{"formula": "erbium hafnate (Er2Hf2O7)", "sg": "Fd3̄m", "xc": "r2SCAN, harmonic", "ratio of the lowest phonon gap's upper edge to its lower (1 if there is no gap) by r2SCAN": 1.08, "zero-point energy by r2SCAN [meV per atom]": 59.5, "vibrational entropy at 298 K by r2SCAN [J/(mol K)]": 267}
{"formula": "In₂AuNi₂Cu", "sg": "Cmmm", "xc": "PBEsol+DMFT", "electronic heat capacity coefficient γ [mJ/(mol K²)]": 8.748}
{"formula": "Ti3Ir", "sg": "Immm", "xc": "r2SCAN meta-GGA", "energy above hull [meV/atom]": 5, "cohesive energy [eV/atom]": 5.90, "states at Fermi level [per eV per atom]": 0.85, "unenhanced Sommerfeld coefficient [mJ/(mol K²)]": 7.96, "density [g/cm³]": 8.94, "formation energy with spin-orbit coupling [eV/atom]": -0.609, "observed": "Ti3Ir (Pm-3n): Sommerfeld coefficient = 22.48 mJ/(mol K²) (from the heat capacity, on a polycrystal)"}
{"formula": "Ni4In", "sg": "I4/m", "xc": "r2SCAN meta-GGA", "energy above hull [meV/atom]": 86, "cohesive energy [eV/atom]": 4.21, "states at Fermi level [per eV per atom]": 1.00, "unenhanced Sommerfeld coefficient [mJ/(mol K²)]": 11.75, "density [g/cm³]": 9.47}
{"formula": "Y₄CTeSe₂", "sg": "P2/m", "xc": "r2SCAN meta-GGA", "energy above hull [meV/atom]": 90, "cohesive energy [eV/atom]": 5.46, "states at Fermi level [per eV per atom]": 0.33, "unenhanced Sommerfeld coefficient [mJ/(mol K²)]": 6.16, "density [g/cm³]": 5.72, "formation energy with spin-orbit coupling [eV/atom]": -1.533}
{"formula": "ZnCo2Te4", "sg": "Fd-3m", "xc": "r2SCAN meta-GGA", "vibrational entropy (50 K) [J/(mol K)]": 25.9, "vibrational entropy (100 K) [J/(mol K)]": 84.7, "vibrational entropy (200 K) [J/(mol K)]": 180.6, "vibrational entropy (298 K) [J/(mol K)]": 245.0, "vibrational entropy (600 K) [J/(mol K)]": 363.3, "vibrational entropy (1000 K) [J/(mol K)]": 451.5}
{"formula": "Ta3Al", "sg": "Pm-3n", "xc": "r2SCAN meta-GGA", "energy above hull [meV/atom]": 76, "cohesive energy [eV/atom]": 7.02, "states at Fermi level [per eV per atom]": 1.35, "unenhanced Sommerfeld coefficient [mJ/(mol K²)]": 12.68, "density [g/cm³]": 13.61, "formation energy with spin-orbit coupling [eV/atom]": -0.158, "observed": "Ta3Al (phase not stated): formation enthalpy = -37.2 kJ/mol (298 K, Knudsen effusion mass spectrometry)"}
{"formula": "AlZn₂Te₄", "sg": "P4̄2m", "xc": "r2SCAN+rVV10", "energy above hull [meV/atom]": 102, "cohesive energy [eV/atom]": 2.85, "states at Fermi level [per eV per atom]": 0.73, "unenhanced Sommerfeld coefficient [mJ/(mol K²)]": 12.04, "density [g/cm³]": 5.34, "formation energy with spin-orbit coupling [eV/atom]": -0.406}
{"formula": "MgGeTeO₆", "sg": "P3̄1c", "xc": "r2SCAN meta-GGA", "vibrational entropy (50 K) [J/(mol K)]": 5.4, "vibrational entropy (100 K) [J/(mol K)]": 24.3, "vibrational entropy (200 K) [J/(mol K)]": 80.1, "vibrational entropy (298 K) [J/(mol K)]": 134.1, "vibrational entropy (600 K) [J/(mol K)]": 261.9, "vibrational entropy (1000 K) [J/(mol K)]": 369.9}
{"formula": "AlNiCoTi", "sg": "Pmmm", "xc": "PBEsol+DMFT", "electronic heat capacity coefficient γ [mJ/(mol K²)]": 10.096}
{"formula": "Al₂B₃N₄As", "sg": "Imm2", "xc": "DFT (PBEsol)", "lowest optical phonon at the zone centre (negative if imaginary) [cm⁻¹]": 163.8, "mean linear thermal expansion coefficient at 300 K [10⁻⁶/K]": 3.616, "mean Grüneisen parameter at 300 K": 0.919, "heat capacity at constant pressure at 300 K [J/(mol K)]": 145.4, "entropy at 298.15 K [J/(mol K)]": 104.3}
{"formula": "BiZnAu₅", "sg": "P4/mmm", "xc": "r2SCAN meta-GGA", "energy above hull [meV/atom]": 68, "cohesive energy [eV/atom]": 3.00, "states at Fermi level [per eV per atom]": 0.28, "unenhanced Sommerfeld coefficient [mJ/(mol K²)]": 4.69, "density [g/cm³]": 14.99, "formation energy with spin-orbit coupling [eV/atom]": -0.007}
{"formula": "In₂AuNb", "sg": "P4/mmm", "xc": "r2SCAN meta-GGA", "energy above hull [meV/atom]": 108, "cohesive energy [eV/atom]": 3.80, "states at Fermi level [per eV per atom]": 0.25, "unenhanced Sommerfeld coefficient [mJ/(mol K²)]": 2.40, "density [g/cm³]": 11.18, "formation energy with spin-orbit coupling [eV/atom]": -0.147}
{"formula": "amorphous Al₂O₃-B₂O₃-SiO₂ (molar ratio 71.7:17:11.3)", "xc": "r2SCAN+rVV10", "remark": "a learned potential made the glass", "vibrational entropy at 300 K [k_B per atom]": 1.50, "zero-point energy [meV/atom]": 99.4}
{"formula": "V2CS", "sg": "P63/mmc", "xc": "PBEsol+DMFT", "electronic heat capacity coefficient γ [mJ/(mol K²)]": 8.944}
{"formula": "NbTiN", "sg": "P4/nmm", "xc": "PBEsol+DMFT", "electronic heat capacity coefficient γ [mJ/(mol K²)]": 3.363}
{"formula": "Pd3AuBi", "sg": "P21/m", "xc": "r2SCAN meta-GGA", "energy above hull [meV/atom]": 23, "cohesive energy [eV/atom]": 3.79, "states at Fermi level [per eV per atom]": 0.43, "unenhanced Sommerfeld coefficient [mJ/(mol K²)]": 5.05, "density [g/cm³]": 13.84, "formation energy with spin-orbit coupling [eV/atom]": -0.142}
{"formula": "Ti4NiGaN2", "sg": "P-6m2", "xc": "r2SCAN meta-GGA", "energy above hull [meV/atom]": 102, "cohesive energy [eV/atom]": 5.67, "states at Fermi level [per eV per atom]": 0.62, "unenhanced Sommerfeld coefficient [mJ/(mol K²)]": 11.60, "density [g/cm³]": 5.85}
{"formula": "BiCuO₃", "case": "film with its surfaces parallel to the (100) planes, about 10 Å thick (on the ordered crystal's own axes)", "xc": "PBEsol+DMFT", "electronic heat capacity coefficient γ [mJ/(mol K²)]": 7.425}
{"formula": "Bi₂GaNi₇As₂", "sg": "I4/mmm", "xc": "r2SCAN meta-GGA", "energy above hull [meV/atom]": 68, "cohesive energy [eV/atom]": 3.97, "states at Fermi level [per eV per atom]": 0.37, "unenhanced Sommerfeld coefficient [mJ/(mol K²)]": 10.6, "density [g/cm³]": 9.21, "formation energy with spin-orbit coupling [eV/atom]": -0.144}
{"formula": "amorphous Te₄₆Se₃₉Ge₁₅", "xc": "r2SCAN+rVV10", "remark": "a learned potential made the glass", "vibrational entropy at 300 K [k_B per atom]": 5.54, "zero-point energy [meV/atom]": 22.3}
{"formula": "IrTi₂Hf", "sg": "Immm", "xc": "r2SCAN meta-GGA", "energy above hull [meV/atom]": 39, "cohesive energy [eV/atom]": 6.31, "states at Fermi level [per eV per atom]": 0.70, "unenhanced Sommerfeld coefficient [mJ/(mol K²)]": 6.64, "density [g/cm³]": 11.32, "formation energy with spin-orbit coupling [eV/atom]": -0.600}
{"formula": "Au₂RhFe", "sg": "P4mm", "xc": "r2SCAN meta-GGA", "energy above hull [meV/atom]": 99, "cohesive energy [eV/atom]": 4.26, "states at Fermi level [per eV per atom]": 0.44, "unenhanced Sommerfeld coefficient [mJ/(mol K²)]": 4.16, "density [g/cm³]": 14.79, "formation energy with spin-orbit coupling [eV/atom]": -0.025}
{"formula": "Ir₄YLaSi₄", "sg": "P4/mmm", "xc": "r2SCAN meta-GGA", "energy above hull [meV/atom]": 0.0, "cohesive energy [eV/atom]": 6.67, "states at Fermi level [per eV per atom]": 0.35, "unenhanced Sommerfeld coefficient [mJ/(mol K²)]": 8.2, "density [g/cm³]": 10.82, "formation energy with spin-orbit coupling [eV/atom]": -1.133}
{"formula": "Cs2CuNbSe4", "sg": "Fddd", "xc": "r2SCAN+rVV10", "vibrational entropy (50 K) [J/(mol K)]": 75.2, "vibrational entropy (100 K) [J/(mol K)]": 162.4, "vibrational entropy (200 K) [J/(mol K)]": 278.4, "vibrational entropy (298 K) [J/(mol K)]": 352.8, "vibrational entropy (600 K) [J/(mol K)]": 489.6, "vibrational entropy (1000 K) [J/(mol K)]": 590.4}
{"formula": "Ba₂NaN", "sg": "R3m", "xc": "r2SCAN, harmonic, at constant volume", "harmonic heat capacity at 298 K by r2SCAN [J/(mol K)]": 96.4}
{"formula": "amorphous Ni₇₃Si₂₇", "xc": "r2SCAN meta-GGA", "remark": "a learned potential made the glass; some cells are partly ordered", "vibrational entropy at 300 K [k_B per atom]": 3.27, "zero-point energy [meV/atom]": 42.5}
{"formula": "titanium diselenide (TiSe2)", "sg": "P4₂/mnm", "xc": "PBEsol+DMFT", "electronic heat capacity coefficient γ [mJ/(mol K²)]": 0.567}
{"formula": "Sn₃MgBa₂", "sg": "Cm", "xc": "r2SCAN meta-GGA", "energy above hull [meV/atom]": 58, "cohesive energy [eV/atom]": 3.23, "states at Fermi level [per eV per atom]": 0.10, "unenhanced Sommerfeld coefficient [mJ/(mol K²)]": 1.38, "density [g/cm³]": 5.12, "formation energy with spin-orbit coupling [eV/atom]": -0.641}
{"formula": "Hf2Cr4Al3C3", "sg": "C2/c", "xc": "r2SCAN meta-GGA", "energy above hull [meV/atom]": 45, "cohesive energy [eV/atom]": 5.46, "states at Fermi level [per eV per atom]": 0.43, "unenhanced Sommerfeld coefficient [mJ/(mol K²)]": 12.2, "density [g/cm³]": 7.53, "formation energy with spin-orbit coupling [eV/atom]": -0.438}
{"formula": "Pt₃Sn with 6/15 substitution of Pt atoms by Zn", "xc": "r2SCAN meta-GGA", "remark": "it fails the test of stability", "volume change on forming from the elements [%]": -4.19, "heat of formation [eV/atom]": -0.4216, "energy above competing phases [eV/atom]": 0.1948}
{"formula": "NiCo2GeSi2", "sg": "P4mm", "case": "on the lattice of RuCo2GeSi2", "xc": "PBEsol+DMFT", "electronic heat capacity coefficient γ [mJ/(mol K²)]": 13.206}